Calculated properties

Formula & Symmetry & System & Theory & Remark & Result & measured \\
\hline
KLi3Np2S6 & #12 & - & r²SCAN & - & Bader partial charge averaged over K sites 0.81 e; Bader partial charge averaged over Li sites 0.90 e; Bader partial charge averaged over Np sites 2.03 e; Bader partial charge averaged over S sites -1.26 e & - \\
ZrPtS4 & #10 & uniaxial strain ε = -0.5% along [001] & rVV10 & - & V/N 21.1 Å^3/atom & - \\
BaPbTi2O6 & #99 & (1,1) superlattice & mBEEF & doubtful: it relaxed to a cell whose proportions differ from the given one's by over 8% & optical transition energy (median) 6.759 eV & - \\
SrCaO2 & #141 & uniaxial ε_[110] = +3%, ε⊥ = 0 & r²SCAN+D3(BJ)-ATM & - & ε(0) 24.8 & - \\
beta-KBiS2 & - & - & GW (G₀W₀@r²SCAN) & - & calculated bandgap energy 2.35 eV & band gap 1.55 eV (powder, diffuse reflectance) \\
Sr2LaNbO6 & #14 & - & r²SCAN & - & αe 3.06; electron-polaron binding energy Eb 215 meV; electron polaron effective mass 1.9 m_e; average longitudinal optical (LO) phonon energy 67 meV & - \\
LaYInAl & #216 & - & MACE-MPA-0 (machine-learned potential) & without LO-TO splitting & highest Γ-point phonon frequency 186 1/cm & - \\
Zr3SnSe6Te2 & #1 & at a pressure of 2 GPa & EV93 & - & average DOS within approximately ±0.4 eV of the Fermi level 0.218 states/eV per atom & - \\
Hf2FePd9 & #123 & - & r²SCAN & - & DOS at EF 0.15 per eV per atom & - \\
Tl2WBr6 & I4/m & - & HSE & - & largest unsigned sphere-projected magnetic moment among tungsten sites 1.32 μ_B & - \\
Ti2Pd2InGa & #187 & - & r²SCAN & - & 3d orbital population per Ti atom (occupied states) 2.8; occupied Ti 3d band centre relative to EF -1.76 eV; 4d orbital population per Pd atom (occupied states) 9.2; occupied Pd 4d band centre relative to EF -3.76 eV; 5s orbital population per In atom (occupied states) 1.2; occupied In 5s band centre relative to EF -6.44 eV & - \\
Ca2AlTaO6 & #87 & - & r²SCAN & - & V/N 11.1 Å^3/atom & - \\